Simulation summary

AgPSe (No. 62) (-0.8% biaxial strain in the (001) plane) was studied in MACE-MPA-0 (machine-learned potential), where its volume per atom equals 23.0 Å3/atom. Within r2SCAN meta-GGA, V4NiPt5 (No. 123) is found to have a volume per atom of 13.9 Å3/atom. Measurements on C7H6ClNO2 (P-1) find a volume of 10.99 Å³/atom (293 K, diffraction). C7H6ClNO2 (P-1) was studied in CHGNet 0.3.0+D3(BJ) (machine-learned potential), where its volume per atom equals 10.2 Å3/atom. Within r2SCAN meta-GGA, Cs2HgF6 (Fm-3m) is found to have a volume per atom of 20.8 Å3/atom. Ti3PtS8 (R-3m) (at 1.5 GPa) was studied in PET-MAD-S 1.6+D3(BJ) (machine-learned potential), where its volume per atom equals 18.7 Å3/atom. Within r²SCAN+rVV10, VMoS4F (No. 1) is found to have a volume per atom of 17.8 Å3/atom. Within PET-OMAD-S (machine-learned potential), Ba2LaVO6 (No. 225) is found to have a volume per atom of 15.2 Å3/atom. Within HSE06+D3, Ga2As2HBr (No. 160) is found to have a volume per atom of 21.8 Å3/atom. Pb2SnS3 (P-3m1) was studied in DFT (PBEsol), where its volume per atom equals 25.0 Å3/atom. Within HSE06+D3, delta′-LiAl3 (No. 221) is found to have a volume per atom of 15.3 Å3/atom. Eu5Pt2 (No. 15) was studied in r2SCAN meta-GGA, where its volume per atom equals 30.9 Å3/atom. V4AuGeC2 (No. 187) was studied in r2SCAN meta-GGA, where its volume per atom equals 12.1 Å3/atom. Within r2SCAN meta-GGA, Hg2Cd3Te5 (No. 160) is found to have a volume per atom of 35.4 Å3/atom. Ce2AgO2Se2 (No. 115) was studied in r2SCAN meta-GGA, where its volume per atom equals 20.0 Å3/atom. Within r²SCAN+rVV10, a random alloy of Bi2Te2Se0.133S0.867 (R-3m) is found to have a volume per atom of 32.0 Å3/atom. Mn2N (P42/mnm) was studied in r2SCAN meta-GGA, where its volume per atom equals 11.4 Å3/atom. Rb3HgMn2Cl9 (No. 164) was studied in r²SCAN+U+rVV10, where its volume per atom equals 26.6 Å3/atom. Within HSE06 hybrid DFT, Y3PdZn2 (No. 123) is found to have a volume per atom of 22.6 Å3/atom. Within r²SCAN+rVV10, La4BiSe3 (No. 47) is found to have a volume per atom of 30.2 Å3/atom. Within optPBE-vdW, Li2RuBr6 (R-3) is found to have a volume per atom of 25.7 Å3/atom. Within r2SCAN meta-GGA, ZrTiP2O (No. 12) is found to have a volume per atom of 17.3 Å3/atom. La10In3Sb3 (No. 189) was studied in r2SCAN meta-GGA, where its volume per atom equals 34.2 Å3/atom. PbZnS2 (No. 166) was studied in PET-OMat-S (machine-learned potential), where its volume per atom equals 21.4 Å3/atom. In experiments on VCl3 (R-3), the volume is 22.62 Å³/atom (diffraction). VCl3 (R-3) was studied in vdW-DF2, where its volume per atom equals 24.3 Å3/atom.